First-principles data

## hexagonal InYO$_{3}$ (P6$_{3}$cm)
r2SCAN meta-GGA results
isochoric molar heat capacity at 50 K: 14.5 J/(mol K)
isochoric molar heat capacity at 100 K: 42.0 J/(mol K)
isochoric molar heat capacity at 200 K: 81.0 J/(mol K)
isochoric molar heat capacity at 298 K: 100.0 J/(mol K)
isochoric molar heat capacity at 600 K: 117.5 J/(mol K)
isochoric molar heat capacity at 1000 K: 122.0 J/(mol K)

## Rb$_{2}$S$_{3}$ (Cmc2$_{1}$)
r2SCAN+rVV10 results
isochoric molar heat capacity at 50 K: 56.0 J/(mol K)
isochoric molar heat capacity at 100 K: 87.5 J/(mol K)
isochoric molar heat capacity at 200 K: 109.0 J/(mol K)
isochoric molar heat capacity at 298 K: 116.5 J/(mol K)
isochoric molar heat capacity at 600 K: 122.5 J/(mol K)
isochoric molar heat capacity at 1000 K: 124.0 J/(mol K)

## NbRbO$_{3}$ (P4mm)
r2SCAN meta-GGA results
isochoric molar heat capacity at 50 K: 25.5 J/(mol K)
isochoric molar heat capacity at 100 K: 52.5 J/(mol K)
isochoric molar heat capacity at 200 K: 84.0 J/(mol K)
isochoric molar heat capacity at 298 K: 100.0 J/(mol K)
isochoric molar heat capacity at 600 K: 116.5 J/(mol K)
isochoric molar heat capacity at 1000 K: 121.5 J/(mol K)

## Cr$_{2}$Zn$_{2}$O$_{7}$ (C2/c)
r2SCAN+U results
isochoric molar heat capacity at 50 K: 42 J/(mol K)
isochoric molar heat capacity at 100 K: 98 J/(mol K)
isochoric molar heat capacity at 200 K: 170 J/(mol K)
isochoric molar heat capacity at 298 K: 209 J/(mol K)
isochoric molar heat capacity at 600 K: 252 J/(mol K)
isochoric molar heat capacity at 1000 K: 266 J/(mol K)

## SnCa (Cmcm)
r2SCAN meta-GGA results
isochoric molar heat capacity at 50 K: 20.8 J/(mol K)
isochoric molar heat capacity at 100 K: 38.0 J/(mol K)
isochoric molar heat capacity at 200 K: 46.4 J/(mol K)
isochoric molar heat capacity at 298 K: 48.2 J/(mol K)
isochoric molar heat capacity at 600 K: 49.4 J/(mol K)
isochoric molar heat capacity at 1000 K: 49.8 J/(mol K)

## SrBOF$_{3}$ (P2$_{1}$/c)
r2SCAN meta-GGA results
isochoric molar heat capacity at 50 K: 21.6 J/(mol K)
isochoric molar heat capacity at 100 K: 52.2 J/(mol K)
isochoric molar heat capacity at 200 K: 86.4 J/(mol K)
isochoric molar heat capacity at 298 K: 105.6 J/(mol K)
isochoric molar heat capacity at 600 K: 132.6 J/(mol K)
isochoric molar heat capacity at 1000 K: 142.8 J/(mol K)

## ZnMgCaF$_{6}$ (P$\bar{3}$1c)
r2SCAN meta-GGA results
isochoric molar heat capacity at 50 K: 29.7 J/(mol K)
isochoric molar heat capacity at 100 K: 86.4 J/(mol K)
isochoric molar heat capacity at 200 K: 160.2 J/(mol K)
isochoric molar heat capacity at 298 K: 189.9 J/(mol K)
isochoric molar heat capacity at 600 K: 215.1 J/(mol K)
isochoric molar heat capacity at 1000 K: 221.4 J/(mol K)

## YCoC$_{6}$N$_{6}$ (P6$_{3}$/mmc)
r2SCAN meta-GGA results
isochoric molar heat capacity at 50 K: 50 J/(mol K)
isochoric molar heat capacity at 100 K: 111 J/(mol K)
isochoric molar heat capacity at 200 K: 193 J/(mol K)
isochoric molar heat capacity at 298 K: 238 J/(mol K)
isochoric molar heat capacity at 600 K: 288 J/(mol K)
isochoric molar heat capacity at 1000 K: 315 J/(mol K)

## florenskyite (FeTiP)
r2SCAN meta-GGA results
isochoric molar heat capacity at 50 K: 6.9 J/(mol K)
isochoric molar heat capacity at 100 K: 28.8 J/(mol K)
isochoric molar heat capacity at 200 K: 55.2 J/(mol K)
isochoric molar heat capacity at 298 K: 64.8 J/(mol K)
isochoric molar heat capacity at 600 K: 72.0 J/(mol K)
isochoric molar heat capacity at 1000 K: 73.8 J/(mol K)

## Cu6Sn5 (C2/c)
r2SCAN meta-GGA results
isochoric molar heat capacity at 50 K: 114 J/(mol K)
isochoric molar heat capacity at 100 K: 208 J/(mol K)
isochoric molar heat capacity at 200 K: 254 J/(mol K)
isochoric molar heat capacity at 298 K: 265 J/(mol K)
isochoric molar heat capacity at 600 K: 272 J/(mol K)
isochoric molar heat capacity at 1000 K: 274 J/(mol K)
measured: heat capacity 278.9 J/(mol K) (polycrystal, 295 K, differential scanning calorimetry)

## NiScON (P4/mmm)
r2SCAN meta-GGA results
isochoric molar heat capacity at 50 K: 7.2 J/(mol K)
isochoric molar heat capacity at 100 K: 29.6 J/(mol K)
isochoric molar heat capacity at 200 K: 62.8 J/(mol K)
isochoric molar heat capacity at 298 K: 78.8 J/(mol K)
isochoric molar heat capacity at 600 K: 93.6 J/(mol K)
isochoric molar heat capacity at 1000 K: 97.6 J/(mol K)

## C10H12S4 (P-1)
r2SCAN+rVV10 results
isochoric molar heat capacity at 50 K: 65 J/(mol K)
isochoric molar heat capacity at 100 K: 127 J/(mol K)
isochoric molar heat capacity at 200 K: 211 J/(mol K)
isochoric molar heat capacity at 298 K: 273 J/(mol K)
isochoric molar heat capacity at 600 K: 411 J/(mol K)
isochoric molar heat capacity at 1000 K: 507 J/(mol K)

## CuYF$_{5}$ (C2/c)
r2SCAN meta-GGA results
isochoric molar heat capacity at 50 K: 33.6 J/(mol K)
isochoric molar heat capacity at 100 K: 79.1 J/(mol K)
isochoric molar heat capacity at 200 K: 129.5 J/(mol K)
isochoric molar heat capacity at 298 K: 149.8 J/(mol K)
isochoric molar heat capacity at 600 K: 167.3 J/(mol K)
isochoric molar heat capacity at 1000 K: 172.2 J/(mol K)

## L12 Pt$_{3}$Ti (Pm$\bar{3}$m)
r2SCAN meta-GGA results
isochoric molar heat capacity at 50 K: 35.6 J/(mol K)
isochoric molar heat capacity at 100 K: 71.6 J/(mol K)
isochoric molar heat capacity at 200 K: 91.2 J/(mol K)
isochoric molar heat capacity at 298 K: 95.6 J/(mol K)
isochoric molar heat capacity at 600 K: 98.8 J/(mol K)
isochoric molar heat capacity at 1000 K: 99.6 J/(mol K)

## fluornatrocoulsellite (AlMg$_{3}$CaNa$_{3}$F$_{14}$)
r2SCAN meta-GGA results
isochoric molar heat capacity at 50 K: 73 J/(mol K)
isochoric molar heat capacity at 100 K: 205 J/(mol K)
isochoric molar heat capacity at 200 K: 376 J/(mol K)
isochoric molar heat capacity at 298 K: 453 J/(mol K)
isochoric molar heat capacity at 600 K: 521 J/(mol K)
isochoric molar heat capacity at 1000 K: 539 J/(mol K)

## Zn2Mn3O8 (C2/m)
r2SCAN+U results
isochoric molar heat capacity at 50 K: 22 J/(mol K)
isochoric molar heat capacity at 100 K: 74 J/(mol K)
isochoric molar heat capacity at 200 K: 173 J/(mol K)
isochoric molar heat capacity at 298 K: 234 J/(mol K)
isochoric molar heat capacity at 600 K: 296 J/(mol K)
isochoric molar heat capacity at 1000 K: 313 J/(mol K)